Measured properties

| composition | band gap [eV], lab-measured |
|---|---|
| LiInS2 (Pna21, optical transmittance, 295 K) | 3.6 |
| InAgS2 (Pna21, photoluminescence, 10 K) | 2.0 |